DFT results

* zinc orthotitanate (space group #164): rigid-ion Morse (force field) (remark: without LO-TO splitting) top optical phonon 842 cm⁻¹ [experiment: Zn2TiO4 (alloy, Fd-3m): highest zone-centre phonon 721 cm⁻¹ (295 K, polarized Raman)]
* Sb$_{2}$Se$_{2}$S (space group #62): r2SCAN+rVV10 density 5.47 g/cm³, energy above competing phases 5 meV/atom, cohesive energy 3.11 eV/atom
* F-43m InP(100) on P-4m2 InGaAs2(001) [zincblende (100)], fit 4: r2SCAN+rVV10 with HSE06 band edges (remark: not checked against measurements) valence offset (film less substrate) -0.50 eV, conduction offset (film less substrate) 0.32 eV
* La$_{2}$AgAl$_{2}$ (space group #12): r2SCAN meta-GGA reflectance (450 nm) 61 %, reflectance (550 nm) 62 %, reflectance (633 nm) 61 %, reflectance (650 nm) 61 %
* zircon (ZrSiO$_{4}$), defect pair of H at an interstitial site and a F atom occupying an O lattice site (H$_\text{i}$–F$_\text{O}$): HSE06 hybrid DFT binding energy (positive if they attract) (F_O(+1) + H_i(+1) → F_O–H_i(+2)) -0.23 eV, binding energy (positive if they attract) (F_O(+1) + H_i(-1) → F_O–H_i(0)) 1.29 eV, binding energy (positive if they attract) (F_O(0) + H_i(-1) → F_O–H_i(-1)) 1.07 eV
* NbPd$_{14}$Ag (space group #123): r2SCAN meta-GGA permittivity at 633 nm (ε1) -13, permittivity at 633 nm (ε2) 25
* NdCdGa (space group P-62m): r2SCAN meta-GGA bulk modulus 68 GPa
* La2YFeBi (space group P4/mmm): r2SCAN+rVV10 states at Fermi level with spin-orbit coupling 0.68 per eV per atom